Calculated properties

- YMgAgCd (F-43m): DFT (r2SCAN) formation enthalpy -0.32 eV per atom
- CaPdPt2Si2 (P-3m1, #164): DFT (r2SCAN) formation enthalpy -0.91 eV per atom
- K2U2O7 (Imma): DFT (r2SCAN) formation enthalpy -3.08 eV per atom; vs expt.: K2U2O7 (R-3m): formation enthalpy -3250.5 kJ/mol (298.15 K, solution calorimetry)
- ScZrSi4 (F-43m, #216): hybrid DFT (HSE06) formation enthalpy -0.23 eV per atom
- Cu3SbSe3 (Pnma): BLYP formation enthalpy -0.14 eV per atom; vs expt.: formation enthalpy -164 kJ/mol (powder, 298 K, EMF)
- Y2Sc2Ge2N (I4/mmm, #139): AM05 (remark: doubtful: it includes the strain energy of another functional's geometry) formation enthalpy -1.23 eV per atom
- NbNiCuAl (P6_3mc, #186): PET-OMat-S (machine-learned potential) formation enthalpy -0.28 eV per atom
- pyrochlore neodymium zirconate: BLYP formation enthalpy -3.59 eV per atom; vs expt.: formation enthalpy -4122 kJ/mol, or -3.8835 eV/atom (298 K)
- AgAuH2F8 (C2/m, #12): r²SCAN+rVV10 formation enthalpy -1.31 eV per atom
- CO (F-43m): hybrid DFT (HSE06) (remark: doubtful: it includes the strain energy of another functional's geometry) formation enthalpy 2.74 eV per atom
- ErCr4Al8 (I4/mmm, #139): DFT (r2SCAN) formation enthalpy -0.30 eV per atom
- RbNbTeO6 (Imma, #74): DFT (r2SCAN) formation enthalpy -2.06 eV per atom